DFT results

| crystal | space group | case | theory | result | lab value |
|---|---|---|---|---|---|
| Br2Cl4NbRb2 | I4/mmm | - | HSE06 | calculated smallest direct gap 1.33 eV | - |
| FeH8Mg2Sr | P-3m1 | - | HSE06 | calculated smallest direct gap 3.97 eV; calculated band-gap energy (incl. SOC) 3.86 eV | - |
| tetragonal tungstic oxide | P4/ncc | - | HSE06 | calculated smallest direct gap 2.37 eV; calculated band-gap energy (incl. SOC) 2.33 eV; calculated lowest direct bandgap including spin-orbit interaction 2.33 eV | WO3 (P21/c): smallest direct gap = 3.5 eV (direct optical gap, photoelectrochemical); WO3 (phase not stated): band gap = 2.6 eV (direct) |
| YbFe4Cm3O12 | Pm | - | r2SCAN+U | calculated smallest direct gap 0.38 eV; calculated band-gap energy (incl. SOC) 0.10 eV | - |
| F6HfKLi | P-31c | - | HSE06 | calculated smallest direct gap 9.83 eV; calculated band-gap energy (incl. SOC) 9.77 eV; calculated lowest direct bandgap including spin-orbit interaction 9.81 eV | - |
| C2H9AsN4O4S | P-1 | - | HSE06 | calculated smallest direct gap 4.60 eV; calculated band-gap energy (incl. SOC) 4.52 eV | - |
| Bi3CsSe5 | Pnma | geometry optimized at the r²SCAN+rVV10 level | r2SCAN0 | calculated smallest direct gap 2.33 eV | - |
| CaMg3O12Si4 | C2 | - | HSE06 | calculated smallest direct gap 6.74 eV; calculated band-gap energy (incl. SOC) 6.73 eV | - |
| ClNa3O4W | P4/nmm | geometry optimized with r2SCAN | HSE06 with spin-orbit coupling | calculated smallest direct gap 6.30 eV | - |
| stolzite (lead(II) tungstate) | - | - | HSE06, corrected for spin-orbit coupling | calculated smallest direct gap 4.41 eV | band gap = 4.7 eV (thermoluminescence and photocurrent) |
| O10Sn4Ti | P-1 | - | HSE06 | calculated smallest direct gap 3.70 eV; calculated band-gap energy (incl. SOC) 3.71 eV; calculated lowest direct bandgap including spin-orbit interaction 3.71 eV | - |
| Hf2O6Te | C2/c | - | r2SCAN+rVV10 | calculated smallest direct gap 2.89 eV | - |